First-principles data

| compound | space group | case | method | remark | result | expt. |
|---|---|---|---|---|---|---|
| VNiCs2I6 | Fm-3m, cubic | - | r2SCAN+U, averaged at 300 K | - | average hole effective mass 2.72 m0 | - |
| Cs2(NO3)F | Cm | - | r2SCAN | - | calculated electronic band gap 3.99 eV | - |
| GaNaBrCl3 | Cm, monoclinic | - | r2SCAN+rVV10 | without LO-TO splitting | highest-frequency Γ mode without LO–TO splitting 369 cm⁻¹ | - |
| Mg4K3Se4Br3 | Pmc21, orthorhombic | - | r2SCANh | - | calculated minimum direct energy gap 3.98 eV; density ρ 3.05 g cm⁻³; ΔE vs. competing phases 39 meV/atom | - |
| AlAg2TlTe4 | I-4, tetragonal | - | HSE06 | - | calculated electronic band gap 0.91 eV | - |
| CdAtIO6 | P212121, orthorhombic | - | r2SCAN+D4 | - | E_f -0.66 eV/atom | - |
| Zr(BO3)F | P21/m | - | HSE06 | - | E_f -3.20 eV/atom | - |
| IrScSi2 | Pnma, orthorhombic | - | r2SCAN | - | cell volume per atom 15.2 Å3/atom | - |
| HfLiCsTe3 | Cmcm, orthorhombic | - | r2SCAN, of the electrons alone | - | refraction index 2.872; linear birefringence 1.020 | - |
| calcite LuBO3 | - | - | PET-OMAD-S (machine-learned potential) | - | G_VRH 31.04 GPa; Young's modulus (Voigt–Reuss–Hill average) 85.12 GPa; elastic tensor component C11 183.9 GPa; elastic tensor component C12 90.86 GPa; elastic tensor component C13 88.22 GPa; elastic tensor component C33 119.0 GPa | - |
| AlHgLi2 | F-43m, cubic | - | PBEsol with the coupling to phonons | - | Sommerfeld constant γ 3.02 mJ/(mol K²) | - |
| rock-salt SrS | - | (001) biaxial strain, ε = +1.5% | PBEsol | - | cell volume per atom 27.3 Å3/atom | unstrained SrS (Fm-3m): volume = 27.14 Å³/atom (diffraction) |
| Pb3I2Br4 | P-3m1, trigonal | - | r2SCAN+rVV10 | - | magnetic moment 0.00 μB/atom | - |
| Rh3As2 | P-4m2 | - | PBE | - | density ρ 9.65 g cm⁻³; ΔE vs. competing phases 48 meV/atom; E_coh 5.04 eV/atom; DOS at the Fermi level 0.52 per eV per atom | - |
| AlCuAg2 | I-4m2, tetragonal | - | PBEsol | - | lowest Γ-point phonon frequency excluding acoustic modes (imaginary reported as negative) 106.0 cm⁻¹ | - |
| Al2Cu | Immm | - | PBEsol | without LO-TO splitting | highest-frequency Γ mode without LO–TO splitting 347 cm⁻¹ | - |